Computed values

YRu2AsP [I4mm] by PBEsol+DMFT → γ_el 5.345 mJ/(mol K²)
hexagonal Mo₂VC [P6₃/mmc, #194] by PBEsol+DMFT → γ_el 15.068 mJ/(mol K²)
V2Se [P4/nmm] by PBEsol+DMFT → γ_el 7.542 mJ/(mol K²)
tetragonal BaNi₂P₂ [I4/mmm, #139], +1.2% biaxial strain parallel to (001) by PBEsol+DMFT → γ_el 8.955 mJ/(mol K²)
trigonal TiSn₂NbSe₈ [P3m1, #156] by PBEsol+DMFT → γ_el 9.80 mJ/(mol K²)
hexagonal Co₃Zn (112̄0) [P6̄m2, #187], d_slab = 3.8 Å by PBEsol+DMFT → γ_el 145.84 mJ/(mol K²)
tetragonal Ir₃Co₄ [I4/mmm, #139] by PBEsol+DMFT → γ_el 97.37 mJ/(mol K²)
CuNiCo4 [F-43m], on the lattice of TiNiCo4 by PBEsol+DMFT → γ_el 194.58 mJ/(mol K²)
cubic MgRuIrSn [F4̄3m, #216] by PBEsol+DMFT → γ_el 3.064 mJ/(mol K²)
monoclinic MoGeO₂ [C2/m, #12] by PBEsol+DMFT → γ_el 3.080 mJ/(mol K²)
Ba2CuO3 [Immm], +2.4% biaxial strain in the (001) plane by PBEsol+DMFT → γ_el 1.914 mJ/(mol K²)
tetragonal NbGe₂ (niobium digermanide) [I4/mmm, #139] by PBEsol+DMFT → γ_el 2.292 mJ/(mol K²); vs expt.: NbGe2 (P6222): Sommerfeld coefficient = 7.35 mJ/(mol K²) (by heat capacity, on a single crystal)